DFT results

MgCa2Li4Si2N6 (space group C2/m, no. 12), holes by HSE06 + SOC -> Seebeck coefficient S at T = 600 K and doping concentration 1e+18 cm⁻³ 772 μV/K, Seebeck coefficient S at T = 600 K and doping concentration 1e+19 cm⁻³ 574 μV/K, Seebeck coefficient S at T = 600 K and doping concentration 1e+20 cm⁻³ 377 μV/K, Seebeck coefficient S at T = 600 K and doping concentration 1e+21 cm⁻³ 186 μV/K
ZnMgCa (space group Pnma, no. 62) by r²SCAN -> shortest Mg–Zn distance 2.83 Å, shortest Ca–Zn distance 3.18 Å
Mo3Ta3N4 (space group P4mm, no. 99) by r²SCAN -> ρλ along the worst axis 156 ×10⁻¹⁶ Ω m²
Cd3SnSTe3 (space group Pm, no. 6) by r²SCAN -> lowest zone-center optical phonon frequency (negative if imaginary) 35.76 1/cm
BeAg2SiS4 (space group I-4, no. 82), holes by HSE06 + SOC -> Seebeck coefficient S at T = 900 K and doping concentration 1e+18 cm⁻³ 808 μV/K, Seebeck coefficient S at T = 900 K and doping concentration 1e+19 cm⁻³ 610 μV/K, Seebeck coefficient S at T = 900 K and doping concentration 1e+20 cm⁻³ 412 μV/K, Seebeck coefficient S at T = 900 K and doping concentration 1e+21 cm⁻³ 218 μV/K
AgPt4Mg (space group F-43m, no. 216) by PET-OMat-S (machine-learned potential) -> formation enthalpy -0.29 eV/atom
Zn6MnO8 (space group Fm-3m) by vdW-DF2 -> me* 2.57 m_e
CaAl4O7 (space group Pmn21) by r²SCAN -> E_above_hull 113 meV per atom, cohesion energy 6.23 eV/atom, density 2.71 g/cm³; vs experiment: CaAl4O7 (C2/c): density = 2.91 g/cm³ (printed as relative density)
Rh4ScSi2 (space group Pnma, no. 62) by r²SCAN -> formation enthalpy -1.03 eV/atom
Bi2PtSc6 (space group P-62m, no. 189) by r²SCAN -> ρλ along the worst axis 54.2 ×10⁻¹⁶ Ω m², spin polarization of the current 63 %
ilmenite SnZnO3, Sb_Sn, at the allowed chemical potentials that minimize its formation energy by r2SCAN with HSE06 band edges -> energy of formation for net charge +1 with the electron chemical potential at the VBM -3.21 eV
AlInYLa (space group P4mm, no. 99) by r²SCAN -> CIELAB lightness 83, CIELAB a* 0.00, color parameter b* 1, CIELAB chroma 1
Hg2K (space group Imma, no. 74) by r²SCAN -> CIELAB lightness 58, CIELAB a* 10, color parameter b* -13, CIELAB chroma 16
Np3AcTl2O12 (space group C2/m, no. 12) by r2SCAN+U -> 5f orbital population per Ac atom (occupied states) 0.4, centroid of the occupied Ac 5f PDOS (E_VBM = 0) -2.04 eV, 6d orbital population per Np atom (occupied states) 1.6, centroid of the occupied Np 6d PDOS (E_VBM = 0) -3.37 eV, 5f orbital population per Np atom (occupied states) 3.5, centroid of the occupied Np 5f PDOS (E_VBM = 0) -1.69 eV
Ga3Co2La3 (space group C2/m, no. 12), (20-1) face, outermost layer half a plane of La, subsurface LaGa by r²SCAN -> outward displacement of the outermost La atoms relative to the slab centre -0.36 Å
NbAs2 (space group C2/m, no. 12) by GGA-PBEsol -> cell volume per atom 17.7 A^3/atom; vs experiment: volume = 18.01 Å³/atom (295 K, diffraction)
V2K2Rb2O7 (space group C2/m, no. 12) by r²SCAN -> 4p orbital population per Rb atom (occupied states) 6.0, centroid of the occupied Rb 4p PDOS (E_VBM = 0) -8.80 eV, 3p orbital population per K atom (occupied states) 6.0, centroid of the occupied K 3p PDOS (E_VBM = 0) -11.87 eV, 3d orbital population per V atom (occupied states) 3.0, centroid of the occupied V 3d PDOS (E_VBM = 0) -2.63 eV
LuRu2BP (space group Cmcm) by AM05 -> cell volume per atom 14.3 A^3/atom
YPd4 (space group Imma) by r²SCAN -> magnetic moment 0.00 μB per atom
Ta2Si3C4Ge (space group I-4m2), -4.5% biaxial strain in the (110) plane by r²SCAN (remark: doubtful) -> strain energy Es 41.43 meV per atom
Y3CuTe2 (space group C2/m) by r2SCAN+rVV10 -> average QTAIM atomic volume of Y 17.3 Å3, average QTAIM atomic volume of Cu 32.0 Å3, average QTAIM atomic volume of Te 39.7 Å3
DyTb2Cs3S6 (space group C2/m, no. 12), F_S, site multiplicity 4, Wyckoff letter i, coordinates 0.23, 0, 0.68 by r2SCAN+rVV10 with HSE06 band edges (remark: 4f levels left out) -> (1+/0) level relative to the valence band maximum 2.95 eV, (1+/0) level's depth below the conduction band minimum 0.05 eV
Y8Ag2Ga (space group C2/m) by r²SCAN -> K0 53 GPa
amorphous Si73H27 at 2.288 g/cm³ by r2SCAN+rVV10 (remark: a learned potential made the glass; this method failed its lab check; its conductivities tend to be low) -> Allen–Feldman κ at 600 K 0.661 W/mK